Computed values

According to r²SCAN shifted to the HSE06 gap, β-lanthanum scandium borate in R32, No. 155 has a refractive index at long wavelengths of 1.82, an electronic permittivity of 3.30, a refractive index at 589 nm of 1.84, a birefringence at long wavelengths of 0.028, a birefringence at 589 nm of 0.029 and a Abbe number of 49. As measured, LaSc3(BO3)4 (phase not stated) has a refractive index of 1.828 (single crystal, at 1000 nm, along z).
At the rev-vdW-DF2 level, SnSH2 in Cm, No. 8 shows a calculated band gap of 1.93 eV.
According to r²SCAN, magnesium perchlorate (Mg(ClO4)2) in P2_1/c, No. 14 has an electron mass (along b) of 0.60 m_e, an electron mass (at 11° from the normal to the bc plane) of 0.65 m_e and an electron mass (at 11° from c) of 0.89 m_e.
According to r²SCAN, Sr2TaN3 in Cmc21 has a density of 5.86 g/cm³, an energy above competing phases of -156 meV/atom and a cohesive energy of 5.68 eV/atom.
According to r²SCAN, Sc2CO in R-3m, No. 166 has a states at the Fermi level of 0.022 per eV per atom.
According to PET-OMAD-S (machine-learned potential), Ba2SrSnTe4 in Amm2, No. 38 has a bulk modulus of 30 GPa.
According to r²SCAN, amorphous Ni52Si29Nb19 alloy (remark: a learned potential made the glass) has a density of 7.54 g/cm³.
At the r²SCAN level, PrIr3Ga2 in P6/mmm, No. 191 shows a volume of 17.5 Å³ per atom.
At the r²SCAN with HSE06 band edges level, a vacant silver site in Ag2MgSnS4 in I-4, No. 82 (site 2c at 0 0.5 0.25) (remark: further charges may be stable) shows a unpaired electrons (charge 0) of 1 and a unpaired electrons (charge -1) of 0.00.
According to r²SCAN, Sr2ZnN2 in I4/mmm has a percent change of axes for 1 percent of volume (a) of 0.39 and a percent change of axes for 1 percent of volume (c) of 0.22.
At the r²SCAN with HSE06 band edges level, an antimony-on-germanium substitution in Be2Ge2As3P in C2, No. 5 shows a transition level above valence band (+1/0) of 1.14 eV and a transition level below conduction band (+1/0) of 0.19 eV.
According to HSE06, a random alloy of BaSrZnWO6 in Fm-3m (remark: The cell didn't keep the structure that is given, since the atoms of one kind of site moved 0.11 Å together, so its values are those of a distorted form) has a gaps to the conduction edge at other points (Γ) of 4.79 eV.
According to r²SCAN on a learned potential's paths, diffusion of interstitial bismuth in ZrTi6Bi6 in P6/mmm, No. 191 (path: the easiest) has a migration barrier of 1.28 eV.
At the r²SCAN with HSE06 band edges level, a vacant oxygen site in zircon-type yttrium arsenate in I4_1/amd, No. 141 (remark: further charges may be stable) shows an emission width at 300 K (electron capture at charge +1) of 0.71 eV.
According to r²SCAN, beryllium metaphosphate (BeP2O6) in P2_1/c, No. 14 has an energy of formation of -2.50 eV per atom.
At the optB88-vdW level, a neutral sulfur-on-palladium antisite in LaPd3S4 in Pm-3n, No. 223 (32-atom cell, from the pure elements) (remark: doubtful: it includes the strain energy of another functional's geometry) shows a defect formation energy of 1.24 eV.
At the HSE06 level, Rb2NaP in P6_3/mmc, No. 194 shows a calculated band gap of 0.90 eV.
At the r²SCAN level, La2GaGe3 in Pmm2, No. 25 shows a field gradient Vzz (Ga) of 2.69 ×10²¹ V/m², a field gradient's asymmetry (Ga) of 0.74, a quadrupole coupling size (Ga) of 11.1 MHz and a highest NQR line (Ga) of 6.05 MHz.
At the HSE12 level, Mo3Ir in Pm-3n (-1% uniaxial strain along [111]) shows a calculated band gap of 0.00 eV. Measurements on unstrained Mo3Ir (Pm-3n) find a band gap of 0 eV (a metal, no gap).
According to PET-OMat-S (machine-learned potential), Sr3Ca5As4 in C2, No. 5 has an energy of formation of -0.87 eV per atom.
At the PBEsol level, Hf3TiRh4As4 in Pm, No. 6 shows a volume of 15.6 Å³ per atom.
According to r²SCAN+rVV10 shifted to the HSE06 gap, RbDy2CuSe4 in Cmcm has a refractive index at long wavelengths of 2.50, an electronic permittivity of 6.26, a refractive index at 589 nm of 2.74, a birefringence at long wavelengths of 0.116, a birefringence at 589 nm of 0.120 and an onset of direct absorption at 1 per μm of 2.09 eV.
At the r²SCAN level, Pd2ScF8 in C2/m, No. 12 (remark: metallic, and in good metals electrons carry most of the heat) shows a bulk over shear modulus of 2.23, a longitudinal sound speed of 4.11 km/s, a transverse sound speed of 2.18 km/s, a mean sound speed of 2.43 km/s, a Debye temperature of 305 K and a minimum lattice thermal conductivity of 0.83 W/(m K).
According to r²SCAN+rVV10, a-ZrO2-HfO2-La2O3 (33.3 mol% HfO2 and 11.1 mol% La2O3, balance ZrO2) (remark: a learned potential made the glass) has a mean Born charge (Hf) of 5.00 e, a mean Born charge (La) of 4.36 e, a mean Born charge (O) of -2.56 e and a mean Born charge (Zr) of 5.01 e.
At the r²SCAN level, MgAgAuIn in F-43m, No. 216 shows a shear modulus of 21.3 GPa, a Young's modulus of 59.2 GPa, a Poisson ratio of 0.39, a density of 9.92 g/cm³, a hydrostatic bulk modulus of 91.2 GPa and a universal anisotropy index of 13.
At the r²SCAN+rVV10 with HSE06 band edges level, Zn vacancy in MgZnTe2 in P-4m2 (remark: further charges may be stable) shows a zero phonon line (electron capture at charge -1) of 1.40 eV, a relaxation energy (electron capture at charge -1) of 0.37 eV, a mean phonon energy (electron capture at charge -1) of 22 meV, a lower bound on the Huang Rhys factor (electron capture at charge -1) of 17.1, a classical barrier to nonradiative capture (electron capture at charge -1) of 0.71 eV and an emission peak if radiative (electron capture at charge -1) of 1.03 eV.
At the r²SCAN level, Ru5Co2Ni in R-3m shows a net moment of 0.99 μB per atom.
According to r²SCAN+SOC, HfCo2Ag in P4/mmm, No. 123 (on the lattice of HfCo2Cu) has a net moment of 0.22 μB per atom.
According to r²SCAN+rVV10, Ba6As3P in P21/c has a gap slope with pressure of 6.2 meV/GPa, a calculated gap slope with log volume of -0.17 eV, a calculated least direct gap slope with log volume of -0.17 eV and a hydrostatic bulk modulus of 26.6 GPa.
At the r²SCAN level, half-Heusler TaFeSb (+1.6% biaxial strain in the (111) plane) shows an energy relative to the unstrained cell of 8.301 meV/atom and a mean in-plane stress, positive in tension of 4.787 GPa.
At the r²SCAN+rVV10 level, C8H8DyNO9 in P-1, No. 2 shows an elastic constant (C44) of 26.2 GPa, an elastic constant (C55) of 10.6 GPa, an elastic constant (C66) of 5.3 GPa, an elastic constant (C14) of -9.1 GPa, an elastic constant (C15) of -2.0 GPa and an elastic constant (C16) of 1.5 GPa.
According to r²SCAN, Ta5N6 in P6_3/mcm, No. 193 has a rms displacement at 298 K (Ta, c) of 0.050 Å, a rms displacement at 298 K (Ta, perpendicular to c) of 0.050 Å, a rms displacement at 298 K (N, c) of 0.059 Å and a rms displacement at 298 K (N, perpendicular to c) of 0.058 Å.